{"compound": "L1₂-ordered Pt3Ag", "system": "+0.8% uniaxial strain along [001]", "method": "EAM (force field)", "cell volume per atom [Å3/atom]": 15.1, "measured": "unstrained Pt3Ag (Pm-3m): volume = 14.83 Å³/atom (diffraction)"}